Computed values

formula; space group; case; experiment; theory; remark; result
Sc2CoSi2; Pbam; -; -; DFT-r2SCAN; -; avg. spin mag. moment per Co (own + induced) 0.45 μ_B
LuMoO4; I41/amd; -; -; DFT-HSE06; doubtful; calculated energy band gap 1.3 eV
NbCoZn; P-62m; -; -; DFT-r2SCAN; -; Nb atomic magnetic moment μ(Nb) -0.06 μ_B
MgHf; P4/nmm; -; -; DFT-r2SCAN; -; "reflectance (λ = 450 nm) 62 %; reflectance (λ = 550 nm) 62 %; reflectance (λ = 633 nm) 61 %; reflectance (λ = 650 nm) 61 %"
LiAlSi2O6; C2/c; Ni on Li's site; -; DFT-HSE06; -; "E(0/+1) - E_VBM 4.45 eV; E_CBM - E(0/+1) 3.09 eV; E(-3/-2) - E_VBM 6.79 eV; E_CBM - E(-3/-2) 0.75 eV"
marcasite-type RuSb2; -; at the r2SCAN geometry; band gap = 0.33 eV (electrical transport); DD-r2SCANH; without spin–orbit coupling, which may invert its bands; calculated energy band gap 0.3 eV
Rb2AgNbS4; Fddd; S vacancy, in the growth that favours it most; -; r2SCAN+rVV10 with HSE06 band edges; further charges may be stable; "defect formation energy of the +2 charge state for EF at the valence band edge 2.21 eV; defect formation energy of the +1 charge state for EF at the valence band edge 1.65 eV; defect formation energy of the 0 charge state for EF at the valence band edge 2.71 eV"
La11Rh4In9; Cmmm; -; -; DFT-r2SCAN; -; E_f -0.8 eV atom⁻¹